AgMgAlF6 (P-31c), (10-10)-oriented surface, terminated by Mg (out of MgAl) over 2 F, 2 F, Al (out of MgAl) and 2 F, from the bulk band edges by HSE => surface ionization potential (IP) 6.2 eV
Pt5SnSb (P4/mmm) by optPBE-vdW => volume per atom 18 A^3/atom
Mg5InGa2 (Imm2) by r²SCAN => wavelength of the reflectance dip 660 nm, reflectivity at the dip 79 %
ordered PdIn0.5Al0.5, (110) thin film, roughly 9 Å in thickness, outermost Al sites occupied by Ga by HSE => computed E_g 0.0 eV
Sb2S3 (C2/m), manganese incorporated on the antimony sublattice, Wyckoff 4i, at 0.25 0 0.68 in direct coordinates by r2SCAN+rVV10 with HSE06 band edges => PL FWHM (300 K, electron capture, initial charge 0) 0.40 eV
Zr2Ir2Ga (Immm) by r²SCAN => absorptive part of the interband relative permittivity at 3 eV 15, absorptive part of the interband relative permittivity at 5 eV 13
LiTaO3 (P-1), holes by HSE06 with spin–orbit coupling => absolute Seebeck coefficient S(T = 900 K) at doping level N = 1e+18 cm⁻³ 830 μV K⁻¹, absolute Seebeck coefficient S(T = 900 K) at doping level N = 1e+19 cm⁻³ 632 μV K⁻¹, absolute Seebeck coefficient S(T = 900 K) at doping level N = 1e+20 cm⁻³ 434 μV K⁻¹, absolute Seebeck coefficient S(T = 900 K) at doping level N = 1e+21 cm⁻³ 238 μV K⁻¹
Rb2PdMoS4 (Fddd) by r2SCAN+rVV10 => V_zz(Rb) -3.49 ×10²¹ V/m², electric field gradient asymmetry η at the rubidium nucleus 0.66, magnitude of the Rb quadrupole coupling constant 11.3 MHz, highest Rb NQR frequency 6.04 MHz, V_zz(Mo) -8.65 ×10²¹ V/m², electric field gradient asymmetry η at the molybdenum nucleus 0.09
LaPd4Se2 (P42/mnm) by r²SCAN => C_abs/V of a small sphere in water (400–700 nm) 16 μm²/μm³, C_abs/V of a small sphere in water (700–1350 nm) 4.0 μm²/μm³
Ca2Pd3AuAl4 (P-4m2) by r²SCAN (remark: metallic, and in good metals electrons carry most of the heat) => bulk modulus divided by modulus of rigidity 4.70, longitudinal elastic wave velocity (v_l) 4.42 km s⁻¹, transverse sound velocity 1.80 km s⁻¹, mean sound speed 2.04 km s⁻¹, Debye temperature T_D 226 K, minimum lattice thermal conductivity 0.62 W m⁻¹ K⁻¹
NiRh4CuIn2 (P4/mmm) by r²SCAN => K_0 189 GPa
TiNb2Ru5Al2 (P4/mmm) by MACE-MPA-0 (machine-learned potential) => elastic constant C44 86.01 GPa, Poisson's ratio from the Hill-averaged bulk and shear moduli 0.316, polycrystalline longitudinal elastic wave velocity v_l 6.151 km s⁻¹, aggregate shear-wave velocity V_S 3.190 km s⁻¹, Debye temperature Θ_D from the average sound velocity 433.0 K
OsNF3 (Cmcm) by r2SCAN+rVV10 => energy above the hull (EAH) 21 meV per atom, atomization energy per atom 4.60 eV per atom, density ρ 7.41 g/cm³, formation enthalpy with spin-orbit coupling -1.394 eV per atom
La2NiS (Cmcm), (001)-oriented surface, 4.1-Å-thick slab by HSE => work function Φ 2.5 eV
Cd2Mg3ZnSe6 (P1) by GGA-PBEsol => softest optical mode frequency at q = 0 (negative if unstable) 40.84 1/cm, direction-averaged optical dielectric constant 5.953, long-wavelength refractive index n_∞ averaged over polarisation directions 2.440
Ni13Al4Sb2Si2O28 (C2/m) by r2SCAN+U => average Bader volume of Ni 9.6 Å^3, average Bader volume of Al 3.4 Å^3, average Bader volume of Sb 9.2 Å^3, average Bader volume of Si 2.8 Å^3, average Bader volume of O 12.6 Å^3
Rb3NaU3Te8 (R-3m) by r2SCAN+rVV10 => largest local spin moment inside an integration sphere 2.19 μB
Li3NiCoMnO6 (C2) by r2SCAN+U => energy above the hull (EAH) 12 meV per atom, density ρ 4.78 g/cm³; vs experimental value: Li3NiCoMnO6 (R-3m): density = 4.7 g/cm³
MnSi6 (Cmcm) by PET-OMat-S (machine-learned potential) => E_f 0.2 eV per atom
LaIr2Zn5 (Immm) by r²SCAN => computed SOC-corrected band gap 0.00 eV
BaCu2O2 (I41/amd) by r²SCAN => lattice parameter a 5.725 Å, unit-cell parameter c 10.06 Å, density ρ 5.970 g/cm³, mean distance to the closest neighbouring atom 1.992 Å; vs experimental value: a = 5.722, c = 10.064 Å (diffraction)
CeSb2 (Cmce), (111)-oriented surface, terminated by Sb over Ce and Ce by r2SCAN+rVV10 => work function Φ 3.9 eV
LaCrTeO6 (P-31c) by r2SCAN+U => V_zz(La) -11.2 ×10²¹ V/m², electric field gradient asymmetry η at the lanthanum nucleus 0.00, magnitude of the La quadrupole coupling constant 55.8 MHz, highest La NQR frequency 12.0 MHz, V_zz(Cr) 1.00 ×10²¹ V/m², electric field gradient asymmetry η at the chromium nucleus 0.02
IrCo2Ni2Al5 (P4mm), neutral vacancy on the nickel sublattice (next to 8 Al, 2 Co and 4 Ni), simulation box of 40 atoms by GGA-PBEsol => mean density of states in a window of roughly ±0.4 eV centred on E_F 0.441 states/eV per atom, spin polarisation near the Fermi level 7.94 %, cell spin magnetic moment 3.346 μB, largest local spin magnetic moment μ_spin 0.516 μB